Ni2O15V8 (113) (space group C2/c) was studied in r2SCAN, where its work function equals 4.11 eV.
A 2D slab of copper sulfate was studied in HSE06, where its calculated energy gap between occupied and unoccupied states equals 3.510 eV and its maximum atom-resolved spin moment equals 0.750 μ_B.
AsCuO3 (space group R-3) was studied in r2SCAN + SOC (remark: The undoped crystal's own electrons and holes change the coefficient by 10 μV/K or more up to 10²¹ per cm³ at 300 K, up to 10²¹ at 600 K and up to 10²¹ at 900 K, and the second set's often at heavier doping and lower temperature too. Those values, of which some even have their sign reversed, hang on the overlap, and on giving electrons and holes the same relaxation time. r2SCAN can close a real gap. HSE06 gives these bands a gap of 0.80 eV; The holes are so heavy that they may hop rather than move in bands, which the calculation assumes), where its thermoelectric power of the undoped crystal at room temperature equals -46 μV/K, its thermoelectric power of the undoped crystal at 600 K equals -60 μV/K and its thermoelectric power of the undoped crystal at 900 K equals -66 μV/K.
Within HSE06 + SOC, In0.375Al0.4375Ga0.1875P/GaAs on GaAs(001) is found to have a valence band offset Ev(In0.375Al0.4375Ga0.1875P) − Ev(GaAs) of -0.686 eV, a calculated band gap of In0.375Al0.4375Ga0.1875P of 2.107 eV and a calculated band gap of GaAs of 1.304 eV.
Cu6CoO8 (space group Fm-3m) was studied in r2SCAN+U, where its small-sphere absorption in water over the 400–700 nm range equals 12 μm²/μm³ and its small-sphere absorption in water over the 700–1350 nm range equals 9.7 μm²/μm³.
amorphous indium germanium zinc oxide (Ge/(In+Ge+Zn) = 0.19, Zn/(In+Ge+Zn) = 0.13) was studied in r2SCAN (remark: a learned potential made the glass), where its static dielectric constant equals 14.668.
Within r2SCAN, GeLa6Sn2 (space group Amm2) is found to have a d ln μ/d ln V of the magnetic moment μ of 2.37 and a bulk modulus of elasticity of 48.9 GPa.
Within r2SCAN, BaCuO3Sr (space group C2/m) is found to have a modulus of rigidity (G) of 49.9 GPa, a modulus of elasticity of 128 GPa, a Poisson ratio of 0.28, a density ρ of 5.93 g cm⁻³, a bulk modulus of elasticity of 98.0 GPa and a universal elastic anisotropy index of 0.17.
Within r2SCAN, CoNi2Y3 (space group P4/mmm) is found to have an Y–Ni nearest-neighbor distance of 2.90 Å and an Y–Co nearest-neighbor distance of 2.92 Å.
CuGaLu (space group P6_3/mmc) was studied in PBEsol+D3(BJ), where its N(E) within ~0.2 eV of EF equals 0.532 states/eV per atom.
NiInC (space group P-1) was studied in r2SCAN, where its volume equals 15.0 Å^3/atom.
ordered NiSn1.25Ge0.75 (space group P-43m) (+0.8% uniaxial strain along [001]) was studied in PBEsol, where its elastic strain energy equals 0.455 meV atom⁻¹ and its uniaxial stress (tension positive) equals 1.052 GPa.
As4Ga4SZn (space group R3m) was studied in HISS+SOC, where its calculated band gap equals 1.63 eV.
Within r2SCAN+D3(BJ), Mo2Nb3Ti2 (space group R-3m) is found to have a N(E) within ~0.4 eV of EF of 1.106 states/eV per atom.
Within r2SCAN, CuPbSm (space group P6_3/mmc) is found to have a R(450 nm) of 37 %, a R(550 nm) of 45 %, a R(633 nm) of 52 % and a R(650 nm) of 55 %.
Within r2SCAN+U, a neutral Sr vacancy in tetragonal SrCrO3 (space group P4/mmm) (Sr-rich) (remark: Another defect let the crystal relax to a form that is 9 meV per atom lower, so the crystal may be unstable, though in a metal so small a gain may come from the sampling of k-points) is found to have a ΔEf without atomic relaxation of 8.97 eV and a ΔM_net of 0.0 μ_B.
AlAuSc2 (space group Amm2) was studied in r2SCAN, where its number of electrons in occupied 3d states per Sc atom equals 1.8, its centre of gravity of the occupied Sc 3d states with respect to the Fermi energy equals -1.71 eV, its number of electrons in occupied 5d states per Au atom equals 9.5, its centre of gravity of the occupied Au 5d states with respect to the Fermi energy equals -5.32 eV, its number of electrons in occupied 3p states per Al atom equals 2.8 and its centre of gravity of the occupied Al 3p states with respect to the Fermi energy equals -2.26 eV.
S6ScY3 (space group R-3) (at 600 K) was studied in r2SCAN, where its frequency at 50% cumulative lattice thermal conductivity for 100 nm grains equals 52 1/cm and its frequency at 90% cumulative lattice thermal conductivity for 100 nm grains equals 136 1/cm.
Hole carriers in tantalum nickel sulfide (space group Cmcm) was studied in HSE06 + SOC, where its 900 K Seebeck coefficient when doped to 1e+18 carriers per cubic centimeter equals 39 μV/K, its 900 K Seebeck coefficient when doped to 1e+19 carriers per cubic centimeter equals 126 μV/K, its 900 K Seebeck coefficient when doped to 1e+20 carriers per cubic centimeter equals 220 μV/K and its 900 K Seebeck coefficient when doped to 1e+21 carriers per cubic centimeter equals 56 μV/K.
Within r2SCAN+rVV10, a Re(0001) coating on fluorite-type BaF2(111) (remark: this method failed a lab check: a work of adhesion's change between two substrates) is found to have an interface separation energy of 0.64 J/m^2, an interfacial work of adhesion (bounded above by 2γ of the metal) of 0.64 J/m^2 and a contact angle of 143 deg.
Within r2SCAN, HoK3O9Si3 (space group Pmn2_1) is found to have an effective mass of electrons of 0.63 mₑ.
Experiment gives unstrained C18H14N2S4 (P21/c) a volume of 11.28 Å³/atom (295 K, diffraction). C18H14N2S4 (space group P2_1/c) (-0.5% biaxial strain in the (100) plane) was studied in r2SCAN+D4, where its volume equals 11.0 Å^3/atom.
Within r2SCAN, ordered Sr0.5Ca1.5Cd (space group P6/mmm) is found to have a modulus of rigidity (G) of 7 GPa and a modulus of elasticity of 20 GPa.
Within PET-OMat-S (machine-learned potential), AsCd4P2Rb (space group R-3m) is found to have a Hill-averaged shear modulus GH of 20.72 GPa, an isotropic Young's modulus in the Voigt–Reuss–Hill (VRH) scheme of 52.10 GPa, a C11 of 76.98 GPa, a C12 of 25.49 GPa, a C13 of 20.01 GPa and a C33 of 47.35 GPa.
FeO3Zn (space group P-1) was studied in r2SCAN+U, where its spacing between the uppermost valence band and the next one of like spin equals 0.35 eV.
Pt2Rh5 (space group I4/mmm) was studied in r2SCAN, where its total magnetic moment per atom equals 0.00 μB/atom.
Within r2SCAN, Ni3Co3Te8 (space group R-3m) is found to have a number of electrons in occupied 3d states per Ni atom of 8.9, a centre of gravity of the occupied Ni 3d states with respect to the Fermi energy of -2.02 eV, a number of electrons in occupied 3d states per Co atom of 8.0, a centre of gravity of the occupied Co 3d states with respect to the Fermi energy of -1.81 eV, a number of electrons in occupied 5s states per Te atom of 1.8 and a centre of gravity of the occupied Te 5s states with respect to the Fermi energy of -11.91 eV.
Within r2SCAN, Al2(HPO3)3·4H2O (space group P2_1) is found to have an effective mass of holes in the b direction of 12 mₑ and an effective mass of holes in a direction inclined at 2° to [101] of 12 mₑ.
Within r2SCAN + SOC, rhombohedral Bi2Te3 (space group R-3m) is found to have a SOC-induced valence-band spin splitting of 0.00 meV, a VB spin-splitting coefficient α of 0.00 eV Å, a CB spin splitting of 0.00 meV and a spin-splitting parameter α of the conduction band of 0.00 eV Å.
Within r2SCAN, B2 CoGa (111) (terminated by half a layer of Co, with Ga beneath) is found to have an outward shift δz of outer Co atoms with respect to mid-slab of -0.28 Å.
BaIn2Se4 (space group I422) was studied in r2SCAN + SOC, where its SOC-induced valence-band spin splitting equals 0.00 meV, its VB spin-splitting coefficient α equals 0.11 eV Å and its CB spin splitting equals 14 meV.
Se incorporated on the As sublattice at the In0.25Ga0.75As-on-GaAs(001) interface (1.56×10¹⁴ per cm²) was studied in HSE06, where its segregation energy from bulk GaAs equals -0.11 eV, its segregation energy from bulk In0.25Ga0.75As equals 0.04 eV and its partitioning energy (bulk In0.25Ga0.75As minus bulk GaAs) equals -0.15 eV.